Simulation summary

crystal  symmetry  system  measured  method  result
AlSb:Be ([Be] = 10^19.3 cm⁻³, growth temperature 500 °C, anion share 1)  -  -  -  VASP (PBEsol with hybrid band edges)  log₁₀ of the free-hole density nh in cm⁻³ 19.30; log₁₀ solid solubility (cm⁻³) 18.44; chemical potential excess over saturation 0.271 eV
Na2C2  Pa-3  -  -  DD-r2SCANH  calculated bandgap energy 6.95 eV
Na2CoTcO4  P2/m  element: Tc  -  PBEsol+U+V (U and V by linear response)  largest atomic magnetic moment from PBEsol+U+V 2.59 μ_B
cubic AlAs  -  -1% uniaxial strain along [001]  unstrained AlAs (F-43m): longitudinal speed of sound 5.7 km/s (approximate, derived from GaAs/AlAs superlattice line frequencies with elastic model, along growth axis, Raman folded acoustic phonons); unstrained AlAs (cubic, F-43m): Debye temperature 417 K (300 K); unstrained AlAs (zincblende, F-43m): Poisson's ratio 0.26  DFT-PBEsol  ν (Hill average) 0.271; polycrystalline longitudinal elastic wave velocity vl 5.833 km/s; shear sound speed (polycrystalline) 3.268 km/s; Debye temperature (elastic) 381.8 K
fluorite-type HgF2  -  at 3 GPa  -  PBE0@PBE  calculated bandgap energy 3.73 eV
orthoferrite SmFeO3  Pnma  -  formation enthalpy -1367 kJ/mol (compiled experimental thermochemistry)  r2SCAN+U  enthalpy of formation -2.84 eV atom⁻¹
Li2ZnO2  P-4m2  -  -  DFT-HSE06  calculated bandgap energy 4.44 eV
ZrMo2GaC2  P63/mmc  -  -  DFT-r2SCAN  volume per atom 13.0 Å³ per atom
GeSb  Fm-3m  -  -  DFT-r2SCAN  fraction of incident solar radiation absorbed by a flat surface 9 %; quasi-static Q_LSPR (−ε1/ε2) at 532 nm 3.48; R at 532 nm 91 %; T_vis (daylight, 10 nm thick film) 15 %; polarization-dependent reflectance difference (532 nm) 0 points
SiB6  R-3m  -  SiB6 (phase not stated): formation enthalpy -122 kJ/mol  DFT-r2SCAN  enthalpy of formation 0.05 eV atom⁻¹
HfTe2  P63mc  atomically thin sheet, 1 layer  -  PBE+D3(BJ)  energy of cleavage 0.46 J/m^2
KGaSnO4  C2/m  -  -  DFT-r2SCAN  theoretical density 4.67 g/cm^3; energy above the lowest-energy combination of other phases 24 meV atom⁻¹; cohesive energy 4.56 eV atom⁻¹